Simulation summary

| crystal | symmetry | case | experiment | theory | remark | result |
|---|---|---|---|---|---|---|
| MnFe2Se4 | C2/m | - | - | DFT-r2SCAN | - | distance to the convex hull 81 meV per atom; E_coh 3.72 eV atom⁻¹; DOS(EF) 0.11 per eV per atom; γ_bare 1.75 mJ/(mol K²); D_calc 5.36 g/cm³ |
| Ga2Mo2C | P63/mmc, hexagonal | - | - | PBEsol+DMFT | - | γel 4.865 mJ/(mol K²) |
| PdPt5Ga2 | Pbam | - | - | DFT-r2SCAN | - | distance to the convex hull 27 meV per atom; E_coh 5.23 eV atom⁻¹; DOS(EF) 0.79 per eV per atom; γ_bare 14.88 mJ/(mol K²); D_calc 17.04 g/cm³; SOC-corrected formation energy -0.436 eV atom⁻¹ |
| Sr2BiMnSe5 | Cmc21 | - | - | r²SCAN+rVV10 | - | distance to the convex hull 55 meV per atom; E_coh 3.95 eV atom⁻¹; DOS(EF) 0.33 per eV per atom; γ_bare 7.11 mJ/(mol K²); D_calc 5.67 g/cm³; SOC-corrected formation energy -1.317 eV atom⁻¹ |
| InCo4La8 | C2/m, monoclinic | - | - | DFT-r2SCAN | - | distance to the convex hull 110 meV per atom; E_coh 4.12 eV atom⁻¹; DOS(EF) 0.64 per eV per atom; γ_bare 19.6 mJ/(mol K²); D_calc 6.72 g/cm³ |
| Al3VZr2 | R-3m, rhombohedral | - | - | PBEsol+DMFT | - | γel 25.080 mJ/(mol K²) |
| CoRuHfSc | P4mm, tetragonal | - | - | PBEsol+DMFT | - | γel 4.856 mJ/(mol K²) |
| Pt7ZnGe2 | I4/mmm | - | - | DFT-r2SCAN | - | distance to the convex hull 7 meV per atom; E_coh 5.30 eV atom⁻¹; DOS(EF) 0.47 per eV per atom; γ_bare 11.1 mJ/(mol K²); D_calc 16.49 g/cm³; SOC-corrected formation energy -0.358 eV atom⁻¹ |
| CuYSe2 | C2/m, monoclinic | - | - | PET-OMAD-S (machine-learned potential) | - | lowest optical phonon frequency at Γ (imaginary shown as negative) 67.70 cm^-1; coefficient of linear expansion at 300 K averaged over the three principal axes 12.89 ppm/°C; heat-capacity-weighted average of the mode Grüneisen parameters at 300 K 1.153; constant-pressure heat capacity at 300 K 97.08 J/(mol K); absolute entropy at 298.15 K 150.84 J/(mol K) |
| SrCa3N2Br2 | Pm | - | - | DFT-PBEsol | - | coefficient of linear expansion at 300 K averaged over the three principal axes 16.47 ppm/°C; heat-capacity-weighted average of the mode Grüneisen parameters at 300 K 1.564; constant-pressure heat capacity at 300 K 186.08 J/(mol K); absolute entropy at 298.15 K 244.88 J/(mol K) |
| U2NaCs3Te6 | C2/m, monoclinic | - | - | r²SCAN+rVV10 | - | distance to the convex hull 0.0 meV per atom; E_coh 3.76 eV atom⁻¹; DOS(EF) 0.19 per eV per atom; γ_bare 5.4 mJ/(mol K²); D_calc 5.73 g/cm³; SOC-corrected formation energy -1.222 eV atom⁻¹ |
| BiSn2Au | R3m, rhombohedral | - | - | r²SCAN+rVV10 | - | distance to the convex hull 103 meV per atom; E_coh 3.30 eV atom⁻¹; DOS(EF) 0.56 per eV per atom; γ_bare 5.28 mJ/(mol K²); D_calc 9.93 g/cm³; SOC-corrected formation energy 0.007 eV atom⁻¹ |
| ScFeAg2O4 | P-3m1, trigonal | - | - | r²SCAN+U | - | entropy of lattice vibrations at 50 K 20.0 J/(mol K); entropy of lattice vibrations at 100 K 57.6 J/(mol K); entropy of lattice vibrations at 200 K 128.8 J/(mol K); entropy of lattice vibrations at 298 K 188.0 J/(mol K); entropy of lattice vibrations at 600 K 312.0 J/(mol K); entropy of lattice vibrations at 1000 K 410.4 J/(mol K) |
| Ni5Mn3 | Cmmm, orthorhombic | - | - | DFT-r2SCAN | - | distance to the convex hull 29 meV per atom; E_coh 4.34 eV atom⁻¹; DOS(EF) 0.62 per eV per atom; γ_bare 11.68 mJ/(mol K²); D_calc 8.28 g/cm³ |
| PdCoB2 | P21/c, monoclinic | +1% uniaxial strain along [010] | - | PBEsol+DMFT | - | γel 7.444 mJ/(mol K²) |
| Cr8Co | I4/mmm | - | - | PBEsol+DMFT | - | γel 49.968 mJ/(mol K²) |
| GaZn3Au8Ca2 | C222, orthorhombic | - | - | DFT-r2SCAN | - | distance to the convex hull 18 meV per atom; E_coh 3.25 eV atom⁻¹; DOS(EF) 0.33 per eV per atom; γ_bare 10.8 mJ/(mol K²); D_calc 12.43 g/cm³; SOC-corrected formation energy -0.490 eV atom⁻¹ |
| Fe4NaSb12 | P2/m, monoclinic | - | Fe4NaSb12 (Im-3): Sommerfeld coefficient 145 mJ/(mol K²) (below 14 K, from the heat capacity, on a polycrystal) | r²SCAN+DMFT at 600 K with a fixed double counting | - | percentage of magnetic-ion-derived states at the poorer edge of the DMFT gap Eg, reported as 0 if Eg is zero or set by a wide band 0.00 %; electronic heat capacity coefficient by DMFT 54 mJ/(mol K²) |
| AgPS2 | R-3 | - | - | DFT-r2SCAN | - | constant-volume heat capacity at 50 K 32.0 J/(mol K); constant-volume heat capacity at 100 K 56.4 J/(mol K); constant-volume heat capacity at 200 K 80.0 J/(mol K); constant-volume heat capacity at 298 K 89.2 J/(mol K); constant-volume heat capacity at 600 K 96.8 J/(mol K); constant-volume heat capacity at 1000 K 98.8 J/(mol K) |
| Co5LaGe3 | Cmcm, orthorhombic | - | - | DFT-r2SCAN | - | distance to the convex hull 46 meV per atom; E_coh 4.63 eV atom⁻¹; DOS(EF) 0.37 per eV per atom; γ_bare 7.83 mJ/(mol K²); D_calc 7.95 g/cm³ |
| LaSi5 | C2/m | - | - | DFT-r2SCAN | - | distance to the convex hull 187 meV per atom; E_coh 4.71 eV atom⁻¹; DOS(EF) 0.10 per eV per atom; γ_bare 1.38 mJ/(mol K²); D_calc 3.69 g/cm³ |
| La2Cl5 | P21/m | - | - | r²SCAN+rVV10 | - | entropy of lattice vibrations at 50 K 28.7 J/(mol K); entropy of lattice vibrations at 100 K 88.9 J/(mol K); entropy of lattice vibrations at 200 K 185.5 J/(mol K); entropy of lattice vibrations at 298 K 249.9 J/(mol K); entropy of lattice vibrations at 600 K 368.9 J/(mol K); entropy of lattice vibrations at 1000 K 457.8 J/(mol K) |
| (110) GaFe4Ti3 surface | P4/mmm, tetragonal | 4.1 Å film | - | PBEsol+DMFT | - | γel 71.568 mJ/(mol K²) |
| Mo2Co3Si4 | Imm2 | (010) surface, 11.6 Å film | - | PBEsol+DMFT | - | γel 9.000 mJ/(mol K²) |
| Y3Sb | P42/n | - | - | r²SCAN+rVV10 | - | distance to the convex hull 11 meV per atom; E_coh 4.69 eV atom⁻¹; DOS(EF) 0.74 per eV per atom; γ_bare 7.04 mJ/(mol K²); D_calc 5.43 g/cm³; SOC-corrected formation energy -0.733 eV atom⁻¹ |
| IrRu2W | Cmcm, orthorhombic | - | - | PBEsol+DMFT | - | γel 6.888 mJ/(mol K²) |
| Ru5Y2B4 | Fmmm, orthorhombic | - | - | DFT-r2SCAN | - | distance to the convex hull 24 meV per atom; E_coh 6.40 eV atom⁻¹; DOS(EF) 0.61 per eV per atom; γ_bare 15.8 mJ/(mol K²); D_calc 8.04 g/cm³ |
| amorphous Ge25Se38Te37 | - | - | - | r²SCAN+rVV10 | a learned potential made the glass | S_vib(300 K) 5.30 k_B per atom; phonon zero-point energy 24.3 meV per atom |
| Al2Rh5Si | Pbam, orthorhombic | - | - | DFT-r2SCAN | - | distance to the convex hull 0.0 meV per atom; E_coh 5.76 eV atom⁻¹; DOS(EF) 0.37 per eV per atom; γ_bare 7.04 mJ/(mol K²); D_calc 9.34 g/cm³ |
| InMgY2 | P4/mmm, tetragonal | - | - | DFT-r2SCAN | - | distance to the convex hull 23 meV per atom; E_coh 3.48 eV atom⁻¹; DOS(EF) 0.69 per eV per atom; γ_bare 6.48 mJ/(mol K²); D_calc 4.90 g/cm³ |
| Y2CSb | P63/mmc, hexagonal | - | - | DFT-r2SCAN | - | distance to the convex hull 128 meV per atom; E_coh 5.41 eV atom⁻¹; DOS(EF) 0.28 per eV per atom; γ_bare 2.64 mJ/(mol K²); D_calc 5.84 g/cm³; SOC-corrected formation energy -0.808 eV atom⁻¹ |
| dialuminum triselenide (Al2Se3) | Cc, monoclinic | - | standard entropy 154.8 J/(mol K) (monoclinic, 298.15 K) | DFT-r2SCAN | - | entropy of lattice vibrations at 50 K 20.5 J/(mol K); entropy of lattice vibrations at 100 K 56.0 J/(mol K); entropy of lattice vibrations at 200 K 115.0 J/(mol K); entropy of lattice vibrations at 298 K 157.5 J/(mol K); entropy of lattice vibrations at 600 K 239.5 J/(mol K); entropy of lattice vibrations at 1000 K 302.0 J/(mol K) |